Simulation summary

We ran r2SCAN+rVV10 on potassium chloropalladite (P4/mmm) (remark: without LO-TO splitting) and found that its maximum zone-center phonon frequency (no LO-TO splitting) is 326 1/cm. As measured, it has a highest zone-centre phonon of 332 cm⁻¹ (powder, far-infrared spectrum).

When Li4SeBr2 (R3m) is calculated with r2SCAN+D4, the cell volume per atom is 21.6 A^3/atom.

When Al4CuIr (I422) is calculated with PET-OMAD-S (machine-learned potential), the Voigt–Reuss–Hill shear modulus is 16.42 GPa, the Young's modulus (Voigt–Reuss–Hill average) is 47.21 GPa, the single-crystal elastic constant C11 is 146.6 GPa, the single-crystal elastic constant C12 is 144.2 GPa, the single-crystal elastic constant C13 is 85.80 GPa and the single-crystal elastic constant C33 is 200.8 GPa.

We ran r2SCAN with independent particles and HSE06's gap on Cu2LaBS4 (I-42m) (gap: HSE06, wavelength: 589, thickness: 500) and found that its high-frequency dielectric constant ε∞ in the independent-particle approximation is 7.59.

When rock-salt stannous selenide (Fm-3m) is calculated with HSE06 with spin-orbit coupling, the calculated band gap is 0.21 eV. In the lab, SnSe (B29, Pnma) shows a band gap of 0.88 eV.

We ran r2SCAN on potarite (HgPd) (P4/mmm) and found that its Debye temperature from elastic wave velocities is 194.6 K.

When selenium replacing arsenic (SeAs) (1-fold site) in Hg4RbAs3 (P4/mmm) (Se doping level: 8.33%) is calculated with PBE, the unit-cell parameter a is 5.345 Å, the unit cell dimension c is 8.040 Å, the average distance from the dopant site to its nearest neighbor is 2.439 Å and the volume change per atom is 3.727 %.

We ran PET-OMAD-S (machine-learned potential) on B1 barium monoselenide (at a pressure of 1.5 GPa) and found that its Voigt–Reuss–Hill shear modulus is 21.35 GPa, its Young's modulus (Voigt–Reuss–Hill average) is 55.01 GPa, its single-crystal elastic constant C11 is 104.7 GPa, its single-crystal elastic constant C12 is 12.72 GPa, its single-crystal elastic constant C44 is 12.04 GPa and its ν (Hill average) is 0.289.

We ran r2SCAN+D3(BJ) on elemental sodium (P63/mmc) and found that its cell volume per atom is 36.3 A^3/atom. Experimentally, it has a volume of 37.81 Å³/atom (5 K, diffraction).

When cubic strontium dichloride ((001)-plane biaxial strain: +3%, cell clamped out of plane) is calculated with PBEsol, the calculated direct band gap is 5.207 eV. When unstrained SrCl2 (Fm-3m) is measured, the band gap is 7.5 eV.

We ran HSE (33% exact exchange) defect and phase energies in mass action on GaAs grown in a hydrogen ambient (10^−2 bar, 1000 °C, anion share 0.55) with Zn at a doping level of 10^20.2 cm⁻³ and given a post-growth anneal at 500 °C and found that its chemical potential excess over saturation is -0.0359 eV.

When Al2GaP2As (I-4m2) is calculated with revPBE, the direction-averaged hole mass mh (harmonic mean) is 0.272 m₀.

When Re2TaTi (P4mm) is calculated with r2SCAN, the cell volume per atom is 15.7 A^3/atom.

We ran HSE06 on cubic disilver oxide and found that its calculated band gap is 1.14 eV. Experiment gives it a band gap of 1.2 eV (300 K).

When sodium tetrachloroiodate (I4/mcm) is calculated with r2SCAN, the total (electronic + ionic) dielectric constant is 12.8.

We ran PBE on cadmium replacing gallium (CdGa) in AlGaO3 (R3c) (1-in-8 replacement) and found that its cell spin magnetic moment is 1 μB and its max. atomic spin moment ms is 0.098 μB.

When Ga3Co2Eu (Cmcm) is calculated with PBE, the cell volume per atom is 16.7 A^3/atom. When it is measured, the volume is 16.84 Å³/atom (diffraction).

We ran r2SCAN on BaFe2P2O8 (C2) and found that its total magnetic moment per atom is 0.00 μB/atom.

We ran r2SCAN+rVV10 on SnZrS4 (P-3m1) (gap: HSE06, wavelength: 589, thickness: 500) and found that its calculated Kane energy parameter of the lowest vertical band-to-band transition is 0.00 eV.

When Pt2SrP4 (I4/mmm) is calculated with a learned potential, on a structure that the potential relaxed and DFT didn't, the MLIP-relaxed volume (no DFT relaxation) is 19.06 A^3/atom, the formation energy from a machine-learning potential on its own relaxed structure without DFT relaxation is -0.604 eV per atom and the ΔE_MLIP vs. competing phases (MLIP-relaxed, not DFT-relaxed) is 300 meV per atom.

When IrI2Cl (C2/m) is calculated with r2SCAN+rVV10, the mode-averaged phonon linewidth normalized by frequency at 300 K in r2SCAN with van der Waals corrections is 0.9 %, the r2SCAN+rVV10 anisotropy ratio (max/min) of the lattice thermal conductivity at 300 K is 8.0, the mean free path above which phonons carry half of the heat at 300 K (Boltzmann transport, r²SCAN) is 48.8 nm, the average lattice thermal conductivity κL at 300 K without isotope scattering (Boltzmann transport equation, r2SCAN) is 5.25 W/mK, the relative weight of four-phonon processes in the scattering of heat-conducting phonons at 300 K (r2SCAN Boltzmann transport) is 6 % and the maximum over directions of the lattice thermal conductivity (LTC) at 300 K using r²SCAN with a dispersion correction is 8.4 W/mK.

We ran r2SCAN+U on Rh2PtCoO6 (R3) and found that its formation enthalpy is -0.95 eV per atom.

We ran r2SCAN on In2RbCsF6 (I-4) and found that its mass per unit volume is 4.66 g/cm^3, its energy relative to the most stable decomposition products is 44 meV per atom and its atomization energy per atom is 3.86 eV per atom.

We ran rev-vdW-DF2 on AlBN2 (Pm) ([010]–[100] shear strain: +3.6%) and found that its Voigt–Reuss–Hill shear modulus is 76.98 GPa, its Young's modulus (Voigt–Reuss–Hill average) is 194.5 GPa, its strain-induced change in total energy is 1.152 meV per atom, its stress in shear is 1.072 GPa and its ν (Hill average) is 0.264.

When dipotassium monosulfide (Fm-3m) is calculated with mBJ, the calculated band gap is 4.98 eV.

We ran HSE06 on Bi2MnTe4 (R-3m) and found that its calculated band gap is 1.37 eV. Experiment gives it a band gap of 0.17 eV (single crystal, 30 K, infrared interband onset).

We ran r2SCAN on VCuF6 (P-1) and found that its total magnetic moment per atom is 0.00 μB/atom.

When B2 MgLa (Pm-3m) is calculated with r2SCAN, the ρ(300 K) is 61.1 μΩ-cm.

When TlLiC4 (Immm) is calculated with r2SCAN+rVV10, from the optical spectrum, the Drude plasma energy ħω_p is 5.54 eV.

We ran r2SCAN+U on Fe3LaO6 (C2/m) and found that its mass per unit volume is 5.00 g/cm^3 and its energy relative to the most stable decomposition products is 128 meV per atom.

When a sheet of CdPO3 is calculated with rSCAN, the EA is 5.85 eV.

We ran vdW-DF-cx on a two-dimensional (2D) nanosheet of lanthanum(III) iodide (R-3) (thickness 1 layer) and found that its cleavage energy is 0.21 J/m2.